We ran mBJ on K$_5$AuO$_2$Te (P4/mmm, no. 123) (remark: doubtful) and found that its harmonic average of the effective mass of holes over crystal directions is 3.617 m0.
We ran GW (G0W0@r2SCAN) on CdZnSe$_2$ (I$\bar{4}$2d, no. 122) and found that its calculated direct band gap is 2.12 eV, its QP renormalization factor Z$_{VBM}$ is 0.78, its QP weight at the CBM is 0.81, its calculated electronic band gap E$_g$ with SOC included is 2.01 eV and its calculated min. direct gap (incl. SOC) is 2.01 eV. In experiments on CdZnSe2 (alloy, F-43m), the band gap is 2.1 eV (experimental value quoted from Adachi's 2009 compilation).
We ran r2SCAN meta-GGA on Sc$_3$TaO$_7$ (Cmcm, no. 63) and found that its mean Bader atomic volume of scandium is 8.7 Å3, its mean Bader atomic volume of tantalum is 8.7 Å3 and its mean Bader atomic volume of oxygen is 13.0 Å3.
When N replacing O in MgNb$_2$O$_6$ (Pbcn, no. 60) (site 8d at 0.24 0.38 0.42) is calculated with r2SCAN with HSE06 band edges (remark: further charges may be stable), the PL FWHM (300 K, electron capture, initial charge 0) is 0.68 eV.
When RbBa$_2$PtO$_4$ (I4/mmm, no. 139) is calculated with r2SCAN meta-GGA, the magnitude of m$_s$(Pt) with SOC is 0.25 Bohr magnetons.
We ran r2SCAN+U on TaVO$_4$ (C2/m, no. 12) and found that its magnetization M is 0.00 Bohr magnetons per atom.
We ran r2SCAN meta-GGA on hexagonal Mn3Ge (P63/mmc) and found that its maximum phonon frequency is 272 cm⁻¹, its average phonon frequency is 174 cm⁻¹, its θ$_D$ (from mean phonon frequency) is 335 K, its maximum phonon gap width Δω$_{max}$ is 0 cm⁻¹, its vibrational energy at 0 K is 32.4 meV/atom and its constant-volume specific heat (Cv, 298 K) is 0.395 J/g·K.
We ran r2SCAN+rVV10 on VSSe (P6$_3$mc, no. 186) and found that its magnetization M is 0.34 Bohr magnetons per atom.